| compound | space group | case | method | remark | result | measured |
|---|---|---|---|---|---|---|
| monocalcium aluminate (CaAl₂O₄) | P2₁/m, No. 11 | -0.8% biaxial strain parallel to (001) | SevenNet-0 (machine-learned potential) | without LO-TO splitting | maximum zone-center phonon frequency (no LO-TO splitting) 716 1/cm | - |
| Sc₃MgC | P6₃/mmc, No. 194 | - | r2SCAN meta-GGA | - | principal component of the electric field gradient at the scandium site 4.50 ×10²¹ V/m²; scandium electric field gradient (EFG) asymmetry parameter 0.54; absolute value of the nuclear quadrupole coupling constant of scandium 23.9 MHz; highest Sc NQR frequency 4.97 MHz; principal component of the electric field gradient at the magnesium site 0.22 ×10²¹ V/m²; magnesium electric field gradient (EFG) asymmetry parameter 0.00 | - |
| Y₆GeTe₃S₂ | C2/m, No. 12 | - | r²SCAN+rVV10 | - | elastic stiffness C46 23.7 GPa | - |
| Hf2N3H2 | P63/mmc | (0001) surface | r²SCAN+D4 | - | surface formation energy 0.21 J/m^2 | - |
| Ta₄Al₂CN(112̄0) slab | P3̄m1, No. 164 | 7.5 Å slab | DFT-LDA | - | density of states N(E) averaged over approximately E_F ± 0.2 eV 0.625 states/eV per atom | - |
| ZrAu₆Zn | C2/m, No. 12 | - | r2SCAN meta-GGA | - | absolute value of the nuclear quadrupole coupling constant of zinc 8.38 MHz; highest Zn NQR frequency 2.46 MHz | - |
| ordered Hf₀.₅Zr₀.₅O₂ | Pc, No. 7 | pair made of a zirconium vacancy and tungsten at the hafnium position, alloy in an ordered configuration | HSE06 hybrid DFT | a level of W_Hf–v_Zr may be missing | metastable transition level ε(0/−1) measured from the VBM 1.80 eV; metastable transition level ε(0/−1) measured down from the CBM 3.78 eV; metastable transition level ε(−1/−2) measured from the VBM 1.46 eV; metastable transition level ε(−1/−2) measured down from the CBM 4.12 eV; metastable transition level ε(−4/−5) measured from the VBM 5.46 eV; metastable transition level ε(−4/−5) measured down from the CBM 0.13 eV | - |
| Y₂W₂O₉ | P2₁/c, No. 14 | - | r2SCAN meta-GGA | - | hole mass 20° off the c-axis 1.7 m_e; hole mass 20° off the bc-plane normal 6.9 m_e; effective mass of holes in the b direction 27 m_e | - |
| a-Zr₀.₈Y₀.₂O₁.₉ in contact with 4H-SiC | - | - | dielectric-dependent PBE0 | a learned potential made the glass | theoretical band gap of the dielectric 5.593 eV | - |
| Pm-3m Ti3AlN(111) on R-3m Sr3V2O8(0001) | - | - | r²SCAN+rVV10 | - | minimum interfacial distance 1.92 Å; interface dipole Δ 3.85 eV | - |
| Ta2CoAs | P21/m | - | r2SCAN meta-GGA | - | Ta 5d electron count per atom (filled states) 4.1; Ta 5d-band center vs. E_F (occupied states) -2.88 eV; Co 3d electron count per atom (filled states) 7.8; Co 3d-band center vs. E_F (occupied states) -2.33 eV; As 4s electron count per atom (filled states) 1.5; As 4s-band center vs. E_F (occupied states) -13.05 eV | - |
| half-Heusler HoAuSn | - | - | r2SCAN meta-GGA | - | elastic stiffness C11 148 GPa; elastic stiffness C12 64.9 GPa; elastic stiffness C44 53.0 GPa | - |
| Sr2HfS4 | Pbca | (001) surface | r²SCAN+rVV10 | - | surface ionization potential (IP) 4.88 eV | - |
| sodium yttrium borohydride (NaY(BH₄)₄) | Cmcm, No. 63 | n-type conduction | HSE06 + SOC | - | absolute Seebeck coefficient S(T = 600 K) at doping level N = 1e+18 cm⁻³ -628 μV K⁻¹; absolute Seebeck coefficient S(T = 600 K) at doping level N = 1e+19 cm⁻³ -430 μV K⁻¹; absolute Seebeck coefficient S(T = 600 K) at doping level N = 1e+20 cm⁻³ -236 μV K⁻¹; absolute Seebeck coefficient S(T = 600 K) at doping level N = 1e+21 cm⁻³ -79 μV K⁻¹ | - |
| Ag₃TcBr₂Cl₆ | C2/m, No. 12 | - | r²SCAN+rVV10 | - | magnetization 0.081 T; Fermi-level spin polarization 94 % | - |
| tetragonal Sr₄P₂O (001)/B1 CdO (100) interface | - | - | r²SCAN+rVV10 | - | work per unit area to separate the interface into two free surfaces 0.964 J/m^2; minimum interfacial distance 2.46 Å; interface dipole Δ -0.688 eV | - |
| W10Si3B3 | Fmm2 | - | r2SCAN meta-GGA | - | Fermi-level density of states 0.51 per eV per atom | - |
| CoNi₃Si₈(100) slab | Pm3̄m, No. 221 | outermost layer 2 Ni, subsurface 4 Si | r2SCAN meta-GGA | - | E_vac − E_F 4.24 eV | - |
| Nb5Ni | P4/mmm | - | HSEsol | - | density of states N(E) averaged over approximately E_F ± 0.2 eV 0.855 states/eV per atom; Voigt–Reuss–Hill shear modulus 24.92 GPa; isotropic Young's modulus in the Voigt–Reuss–Hill (VRH) scheme 71.73 GPa; elastic stiffness constant C11 256.2 GPa; elastic stiffness constant C12 187.2 GPa; elastic stiffness constant C13 151.3 GPa | - |
| tetragonal Sn (101)/hexagonal ZrB₂ (112̄0) interface, coincidence cell 4 | - | - | r²SCAN+rVV10 | - | work per unit area to separate the interface into two free surfaces 2.52 J/m^2; minimum interfacial distance 2.43 Å; contact potential difference V_CPD -0.0710 eV | - |
| difluorobenzene (C₆H₄F₂) | P2₁/c, No. 14 | - | r²SCAN+rVV10 shifted to the HSE06 gap | - | principal refractive index at 589 nm (axis inclined 15° to c) 1.52; refractive index along the b axis at 589 nm 1.83; refractive index for 589 nm light polarised at an angle of 26° to the a-axis 1.86 | - |
| BaAlSi₅O₂N₇ | P1, No. 1 | - | HSE06 hybrid DFT | - | theoretical smallest valence-to-conduction band separation at the same k-point 5.76 eV; theoretical band-gap energy (incl. SOC) 5.28 eV; mass density 3.69 g/cm^3; decomposition energy (negative if stable) -7 meV per atom | - |
| Ga2Se2S | Cc | - | r2SCAN meta-GGA | - | static dielectric constant ε_0 10.2 | - |
| Tl₂PdBr₄ | P4/mmm, No. 123 | neutral palladium vacancy, supercell size: 28 atoms | HSE06 hybrid DFT | - | theoretical energy separation between the highest filled and lowest empty states 0.000 eV | - |
| La₃CuGeS₇ | P6₃, No. 173 | chlorine at the sulfur position (site 2 of 3), on 1 of 14 sublattice sites | r2SCAN meta-GGA | - | ΔE_sub 0.75 eV | - |
| Al3AsSb2 | P3m1 | at 2 GPa | r2SCAN meta-GGA | without LO-TO splitting | maximum zone-center phonon frequency (no LO-TO splitting) 374 1/cm | - |
| C10H8N14Zn | P-1 | - | r²SCAN+rVV10 | - | E_above_hull 377 meV per atom; atomisation energy per atom 4.78 eV atom⁻¹; mass density 1.82 g/cm^3 | - |
| C₄H₁₆I₄N₂O₂Pb | P2₁/c, No. 14 | - | r²SCAN+rVV10 | - | enthalpy of formation -0.46 eV atom⁻¹ | - |
| TaNbAuZn | Cmm2, No. 35 | - | r2SCAN meta-GGA | - | volume 16.8 Å^3/atom | - |
| HfRh | Pmma, No. 51 | - | r2SCAN meta-GGA | - | enthalpy of formation -0.88 eV atom⁻¹ | HfRh (Pm-3m): formation enthalpy -192 kJ/mol |
| cubic TiN (100)/vacancy-ordered double perovskite Cs₂ZrCl₆ (100) interface | - | - | r²SCAN+rVV10 | - | minimum interfacial distance 3.12 Å; interface dipole Δ 0.473 eV | - |
| NiGeS₃ | Amm2, No. 38 | - | r²SCAN+rVV10 | - | CB effective mass m_n* within the layers 0.53 m_e; density-of-states mass of conduction electrons 3.5 m_e; N_C (300 K) 1.6e+20 cm⁻³; energy separation to the next conduction band 2.16 eV; hole effective mass 2.1 m_e; intralayer hole effective mass 1.8 m_e | - |